CrCmPoO6 (P-31c, trigonal) by r²SCAN -> cell volume per atom 13.5 A^3/atom
Y3RhPt (P21/c, monoclinic) by r²SCAN -> cell volume per atom 24.6 A^3/atom
LaZr4N4 (I4/m) by r²SCAN -> cell volume per atom 14.7 A^3/atom
NdYSc2O6 (P42/nmc, tetragonal) by r²SCAN -> cell volume per atom 12.7 A^3/atom
Y3RhIr2 (Cmmm) by r²SCAN -> cell volume per atom 19.9 A^3/atom
NbAs2 (C2/m, monoclinic), -1.5% biaxial strain in the (100) plane by HISS+SOC -> cell volume per atom 17.3 A^3/atom; vs measured: unstrained NbAs2 (C2/m): volume = 18.01 Å³/atom (295 K, diffraction)
NaMnF4 (P21/c, monoclinic) by HSE06 -> cell volume per atom 13.1 A^3/atom; vs measured: volume = 12.81 Å³/atom (diffraction)
Rb2HfCl4Br2 (I4/mmm, tetragonal) by r2SCAN0 -> cell volume per atom 30.7 A^3/atom